Computed values

tetragonal copper tantalum sulfide (Cu3TaS4) in I-42m by PET-MAD-S 1.6 (machine-learned potential) => lowest zone-center optical phonon frequency (negative if imaginary) 60.53 1/cm
rhombohedral HfTaC (hafnium tantalum carbide) in R3m by PBEsol => lowest zone-center optical phonon frequency (negative if imaginary) 134.1 1/cm
rock-salt lithium iodide, +1% uniaxial strain along [001] by MACE-MPA-0 (machine-learned potential) => lowest zone-center optical phonon frequency (negative if imaginary) 52.75 1/cm
PdPtSn2 in P-3m1 by PBEsol => lowest zone-center optical phonon frequency (negative if imaginary) 94.30 1/cm, e-ph resistivity at 300 K (I ∥ ab) 6.901 uOhm cm, phonon contribution to the c-axis resistivity at 300 K 18.05 uOhm cm, EPC constant λ 0.381, mean free path l_e of conduction electrons at 300 K 12.31 nm
tetragonal Ru-Al compound RuAl2 in I4/mmm, at 10 GPa by PET-OMat-S (machine-learned potential) => lowest zone-center optical phonon frequency (negative if imaginary) 269.0 1/cm
Mg2Si in Fm-3m, -1.5% biaxial strain in the (001) plane by PBEsol+D3(BJ) => lowest zone-center optical phonon frequency (negative if imaginary) 287.8 1/cm
chalcopyrite AgInSe2 in I-42d by PBEsol => lowest zone-center optical phonon frequency (negative if imaginary) 25.43 1/cm
trigonal MgCd2ZnO4 (magnesium cadmium zinc oxide) in P3m1 by MACE-MPA-0 (machine-learned potential) => lowest zone-center optical phonon frequency (negative if imaginary) 37.59 1/cm
trigonal PdAuSnSb (palladium gold tin antimonide) in P3m1 by PBEsol => lowest zone-center optical phonon frequency (negative if imaginary) 66.30 1/cm, e-ph resistivity at 300 K (I ∥ ab) 12.79 uOhm cm, phonon contribution to the c-axis resistivity at 300 K 20.51 uOhm cm, EPC constant λ 0.502, mean free path l_e of conduction electrons at 300 K 8.389 nm
rhombohedral K4ZnAs2 (potassium zinc arsenide) in R-3m, -1% biaxial strain in the (0001) plane by PBEsol => lowest zone-center optical phonon frequency (negative if imaginary) 38.62 1/cm, average lattice thermal conductivity at 300 K 1.193 W/m·K, lattice thermal conductivity perpendicular to the c axis at 300 K 1.298 W/m·K, phonon thermal conductivity along the c-axis at 300 K 0.984 W/m·K, κ_l,avg (300 K, no isotope scattering) 1.197 W/m·K
orthorhombic Mg3GeO4 in Cmmm by PBE+D3(BJ) => lowest zone-center optical phonon frequency (negative if imaginary) 67.41 1/cm
zinc-blende ZnO, +2.4% biaxial strain in the (001) plane, other dimensions held by Tersoff (force field) => lowest zone-center optical phonon frequency (negative if imaginary) 557.2 1/cm
rhombohedral ZrNbMoC2 (zirconium niobium molybdenum carbide) in R3m by PET-OMat-S (machine-learned potential) => lowest zone-center optical phonon frequency (negative if imaginary) 118.1 1/cm
nickeline (nickel monoarsenide) in P63/mmc by PBEsol => lowest zone-center optical phonon frequency (negative if imaginary) 115.1 1/cm
half-Heusler TiCoSb in F-43m, at 8 GPa by PBEsol => lowest zone-center optical phonon frequency (negative if imaginary) 257.3 1/cm, average lattice thermal conductivity at 300 K 31.94 W/m·K, κ_l,avg (300 K, no isotope scattering) 32.76 W/m·K [lab value: TiCoSb (F-43m) at ambient pressure: thermal conductivity 19 W/(m K) (polycrystal, 295 K)]
monoclinic Cu2GeO2 in C2/c by MACE-MPA-0 (machine-learned potential) => lowest zone-center optical phonon frequency (negative if imaginary) 39.56 1/cm
cubic Ti-Cu-Al compound TiCuAl in F-43m by PBEsol => lowest zone-center optical phonon frequency (negative if imaginary) 266.8 1/cm
hexagonal Ti2InB (titanium indium boride) in P63/mmc by MACE-MPA-0 (machine-learned potential) => lowest zone-center optical phonon frequency (negative if imaginary) 59.60 1/cm
rhombohedral KO3Br in R3m, +2.4% biaxial strain in the (0001) plane by PBEsol => lowest zone-center optical phonon frequency (negative if imaginary) 90.08 1/cm
tetragonal Al2InN2Sb in I-4m2 by PET-OMAD-S (machine-learned potential) => lowest zone-center optical phonon frequency (negative if imaginary) 90.49 1/cm
tetragonal PbHCl in P4/nmm by PBEsol => lowest zone-center optical phonon frequency (negative if imaginary) 29.37 1/cm
hcp elemental cadmium by PBEsol => lowest zone-center optical phonon frequency (negative if imaginary) 39.98 1/cm
wurtzite BP in P63mc by GFN1-xTB (tight binding) => lowest zone-center optical phonon frequency (negative if imaginary) 191.7 1/cm
rock-salt scandium monosulphide in Fm-3m, +1% biaxial strain in the (111) plane by r2SCAN => lowest zone-center optical phonon frequency (negative if imaginary) 308.8 1/cm, e-ph resistivity at 300 K (I ∥ ab) 38.31 uOhm cm, phonon contribution to the c-axis resistivity at 300 K 38.27 uOhm cm, EPC constant λ 0.986, mean free path l_e of conduction electrons at 300 K 2.390 nm [lab value: unstrained ScS (Fm-3m): resistivity 20 μΩ cm (300 K); unstrained ScS (rocksalt, Fm-3m): electron–phonon coupling constant 0.61 (ceramic, by McMillan's formula, specific heat with McMillan formula)]
tetragonal InGa2AlP4 (indium gallium aluminum phosphide) in I-42m by PBEsol => lowest zone-center optical phonon frequency (negative if imaginary) 86.48 1/cm, average lattice thermal conductivity at 300 K 35.98 W/m·K, lattice thermal conductivity perpendicular to the c axis at 300 K 36.66 W/m·K, phonon thermal conductivity along the c-axis at 300 K 34.62 W/m·K, κ_l,avg (300 K, no isotope scattering) 36.55 W/m·K
trigonal ZrWN (zirconium tungsten nitride) in P3m1 by PBEsol => lowest zone-center optical phonon frequency (negative if imaginary) 135.3 1/cm
B2 MgAu in Pm-3m, -1.6% uniaxial strain along [001] by EAM (force field) => lowest zone-center optical phonon frequency (negative if imaginary) 249.3 1/cm
hexagonal PbZnS2 (lead zinc sulfide) in P63mc by PBEsol => lowest zone-center optical phonon frequency (negative if imaginary) -25.98 1/cm
NbW2 in I4/mmm by r2SCAN => lowest zone-center optical phonon frequency (negative if imaginary) 158.4 1/cm
hcp Mg in P63/mmc, at 1 GPa by MEAM (force field) => lowest zone-center optical phonon frequency (negative if imaginary) 142.3 1/cm
cubic SbAl3As4 in P-43m by GFN1-xTB (tight binding) => lowest zone-center optical phonon frequency (negative if imaginary) -29.51 1/cm
CsCl-type AlIr, -1.5% biaxial strain in the (001) plane, other dimensions held by r2SCAN => lowest zone-center optical phonon frequency (negative if imaginary) 314.5 1/cm, e-ph resistivity at 300 K (I ∥ ab) 3.186 uOhm cm, phonon contribution to the c-axis resistivity at 300 K 3.251 uOhm cm, mean free path l_e of conduction electrons at 300 K 129.3 nm